## perovskite KZnF3 (Pm-3m), at 20 GPa
TASK results
calculated smallest direct gap: 9.539 eV

## rhombohedral InGaSSe$_{2}$ (R3m), ultrathin sheet, 1L
r2SCAN+rVV10 results
calculated smallest direct gap: 0.892 eV

## InSe, sheet
HSE06@PBE results
calculated smallest direct gap: 2.266 eV

## Cs2SeSO5 (P1, no. 1)
HSE06 results
calculated smallest direct gap: 5.184 eV

## tetragonal ordered Si$_{0.1}$Ge$_{0.9}$ (I$\bar{4}$m2)
HSE06 results
calculated smallest direct gap: 0.976 eV

## monoclinic ordered Ge$_{0.75}$Si$_{0.25}$ (P2$_{1}$/m), +2% (001) biaxial strain
HSE06 results
calculated smallest direct gap: 0.417 eV

## trigonal HgZn$_{2}$S$_{2}$Se (P3m1)
HSE06 results
calculated smallest direct gap: 1.574 eV
hole mass (harmonic mean over directions): 0.329 m_e

## orthorhombic Li$_{9}$BiSb$_{2}$ (Immm), +0.75% (001) biaxial strain
mTASK results
calculated smallest direct gap: 2.288 eV

## tetragonal AgZnSbO$_{4}$ (I$\bar{4}$), in the unit cell of AgZnAsO$_{4}$
HSE06 results
calculated smallest direct gap: 2.129 eV

## hexagonal CdS (cadmium sulfide) (P6$_{3}$mc), starting from the P63mc structure
GW (G0W0@PBE) results
calculated smallest direct gap: 1.907 eV
experimental value: CdS (zincblende, F-43m): band gap 2.4 eV (300 K, direct)

## tetragonal K$_{2}$AlF$_{5}$ (potassium pentafluoroaluminate) (P4/mmm)
optB88-vdW results
calculated smallest direct gap: 6.382 eV

## trigonal ordered K$_{0.5}$Na$_{0.5}$ZnSb (P$\bar{3}$m1)
HSE06 results
calculated smallest direct gap: 1.456 eV

## monoclinic Sn$_{4}$PtS$_{8}$Se$_{2}$ (Cm), ultrathin sheet, 1L
rVV10 results
calculated smallest direct gap: 1.052 eV

## calcite-type iron borate
PBEsol results
calculated smallest direct gap: 0.621 eV

## monoclinic TlRbLi$_{2}$TeSe (Pm), +1.5% (001) biaxial strain
HSE06 results
calculated smallest direct gap: 2.235 eV

## monoclinic Cu$_{2}$GeSTeSe (P2$_{1}$)
PBE0-1/3+SOC results
calculated smallest direct gap: 2.200 eV

## triclinic TeSe$_{3}$O (P1), +2% (010) biaxial strain
r2SCAN50 results
calculated smallest direct gap: 4.620 eV

## orthorhombic SrPbSnO$_{4}$ (Cmcm), in the unit cell of SrCaSnO$_{4}$
PBEsol results
calculated smallest direct gap: 2.959 eV

## tetragonal CdIn$_{2}$GeN$_{4}$ (I$\bar{4}$2m), in the unit cell of ZnIn$_{2}$GeN$_{4}$
HSE06 results
calculated smallest direct gap: 1.528 eV

## rhombohedral Be$_{3}$ZnS$_{2}$Se$_{2}$ (R3m)
TM results
calculated smallest direct gap: 2.885 eV

## tetragonal Cs$_{2}$CaCl$_{2}$I$_{2}$ (I4/mmm), ε = +3% along [100], all other strain components zero
HSE06 results
calculated smallest direct gap: 5.308 eV

## SnSi2O6 (C222), +1.2% biaxial strain in the (001) plane
HSE06@PBE results
calculated smallest direct gap: 5.216 eV

## trigonal BiSbSe$_{2}$Te (P3m1)
evGW0@r2SCAN results
calculated smallest direct gap: 0.896 eV
experimental value: BiSbSe2Te (tetradymite solid solution, R-3m): band gap 0.3 eV (77 K, scanning tunneling spectroscopy)

## tetragonal ordered SrS$_{0.25}$Se$_{0.75}$ (P4/mmm)
HSE06 results
calculated smallest direct gap: 3.137 eV

## pyrite-type iron ditelluride, (001) surface plane, 12.4 Å slab
LDA results
remark: doubtful: the gap is so narrow that the bands may be crossed or inverted
calculated smallest direct gap: 0.020 eV

## trigonal Mg$_{2}$ZnAs$_{2}$ (P3m1)
AM05 results
calculated smallest direct gap: 0.592 eV

## InAlN2 (P3m1), +1% uniaxial strain along [0001]
LAK results
calculated smallest direct gap: 1.538 eV
experimental value: Al0.5In0.5N (alloy, wurtzite, P63mc): optical gap 2.56 eV (film, sputtered on sapphire, degenerate n-type 10^20-10^21 cm-3, Burstein-Moss shifted)

## monoclinic SbSe$_{2}$ (C2)
HSE06+D3 results
calculated smallest direct gap: 1.394 eV

## AgGa4AlSe8 (P-42m)
HSE03 results
calculated smallest direct gap: 1.525 eV
hole mass (harmonic mean over directions): 0.848 m_e

## rhombohedral SiNH$_{6}$F (R3m)
DD-RSH-CAM results
calculated smallest direct gap: 9.334 eV

## triclinic Na$_{2}$LiInBr$_{2}$Cl$_{4}$ (P1)
LDA results
calculated smallest direct gap: 3.229 eV

## TlF, (010) film, about 9 Å thick, with Cs for the outermost Tl
HSE06 results
calculated smallest direct gap: 4.380 eV